First-principles data

According to PET-OMAD-S (machine-learned potential), Cd₂SeTe (I4̄2d, No. 122) has a lowest Γ-point phonon frequency excluding acoustic modes (imaginary reported as negative) of 35.03 cm-1, a mean linear expansion coefficient α at 300 K of 4.441 ppm/°C, a Gruneisen gamma at 300 K of 0.465, an isobaric heat capacity at 300 K of 97.08 J/(mol K) and an entropy at 298.15 K of 183.80 J/(mol K). According to PBEsol+DMFT, La₂NiGa₁₀ (I4/mmm, No. 139) (+1% biaxial strain parallel to (100)) (remark: doubtful: the k-mesh, or the interpolation on it, may be too coarse) has a Sommerfeld coefficient γ of 9.62 mJ/(mol K²). At the r2SCAN+U level, Mn₂OF₃ (Amm2, No. 38) shows a hull distance of 50 meV per atom, a total density of states (TDOS) at EF of 0.10 per eV per atom, a bare electronic specific heat coefficient γ of 1.50 mJ/(mol K²) and a density of 4.21 g cm⁻³. According to r2SCAN, Cs₂H₆TeO₆Cl₂ (P2₁/c, No. 14) has a CV,m at 50 K of 94 J/(mol K), a CV,m at 100 K of 151 J/(mol K), a CV,m at 200 K of 221 J/(mol K), a CV,m at 298 K of 267 J/(mol K), a CV,m at 600 K of 333 J/(mol K) and a CV,m at 1000 K of 366 J/(mol K). According to PBEsol+DMFT, ZrNb2ReS8 (P3m1) (remark: doubtful: the k-mesh, or the interpolation on it, may be too coarse) has a Sommerfeld coefficient γ of 21.23 mJ/(mol K²). According to r2SCAN, AlGa₃N₄ (Cm, No. 8) has a mean linear expansion coefficient α at 300 K of 3.237 ppm/°C, a Gruneisen gamma at 300 K of 0.777, an isobaric heat capacity at 300 K of 135.36 J/(mol K) and an entropy at 298.15 K of 115.84 J/(mol K). At the r2SCAN level, Sr2LaNp3N8 (Cm) shows a hull distance of 62 meV per atom, a cohesive energy Ec of 5.54 eV/atom, a total density of states (TDOS) at EF of 0.07 per eV per atom, a bare electronic specific heat coefficient γ of 2.4 mJ/(mol K²), a density of 7.69 g cm⁻³ and a formation enthalpy with spin-orbit coupling of -1.377 eV/atom. At the r2SCAN level, Pd6Sn2Te (P-62m) shows a hull distance of 66 meV per atom, a cohesive energy Ec of 4.13 eV/atom, a total density of states (TDOS) at EF of 0.33 per eV per atom, a bare electronic specific heat coefficient γ of 7.02 mJ/(mol K²), a density of 10.69 g cm⁻³ and a formation enthalpy with spin-orbit coupling of -0.411 eV/atom. At the r2SCAN level, HfFePt₂ (P4/mmm, No. 123) shows a hull distance of 74 meV per atom, a cohesive energy Ec of 6.41 eV/atom, a total density of states (TDOS) at EF of 0.38 per eV per atom, a bare electronic specific heat coefficient γ of 3.56 mJ/(mol K²), a density of 16.8 g cm⁻³ and a formation enthalpy with spin-orbit coupling of -0.799 eV/atom. Measurements on CaSb2 (P21/m) find a Sommerfeld coefficient of 1.779 mJ/(mol K²) (from 0.55 to 4 K, by heat capacity, on a single crystal). According to PBEsol + spin-orbit coupling, CaSb2 (P21/m) has a superconducting gap Δ of 0.053 meV, a London penetration depth λL of 54 nm, a SC coherence length (ξ) of 2400 nm, a γ (with electron-phonon mass enhancement) of 2.6 mJ/(K² mol of formula units), a D(EF) including both spins of 0.25 per eV per atom and an unscreened plasma frequency of 4.4 eV. According to PBEsol+DMFT, Pd₇Cu (Fm3̄m, No. 225) has a Sommerfeld coefficient γ of 46.712 mJ/(mol K²). According to r2SCAN, Sc8GeAs3Se4 (R-3m) has a hull distance of 1 meV per atom, a cohesive energy Ec of 5.12 eV/atom, a total density of states (TDOS) at EF of 0.37 per eV per atom, a bare electronic specific heat coefficient γ of 13.9 mJ/(mol K²) and a density of 4.90 g cm⁻³. At the PBEsol+DMFT level, WCo₅ (Cmmm, No. 65) (+2.4% biaxial strain parallel to (001)) shows a Sommerfeld coefficient γ of 39.624 mJ/(mol K²). At the r2SCAN level, ThRu4P12 (Im-3) shows a CV,m at 50 K of 39 J/(mol K), a CV,m at 100 K of 136 J/(mol K), a CV,m at 200 K of 292 J/(mol K), a CV,m at 298 K of 355 J/(mol K), a CV,m at 600 K of 405 J/(mol K) and a CV,m at 1000 K of 416 J/(mol K). At the PBEsol+DMFT level, TiAu4Ag (C2/m) (on the lattice of HfAu4Ag) shows a Sommerfeld coefficient γ of 13.590 mJ/(mol K²). According to r2SCAN, CrFeCo₂ (Imm2, No. 44) has a hull distance of 232 meV per atom, a cohesive energy Ec of 4.28 eV/atom, a total density of states (TDOS) at EF of 0.64 per eV per atom, a bare electronic specific heat coefficient γ of 6.04 mJ/(mol K²) and a density of 8.07 g cm⁻³.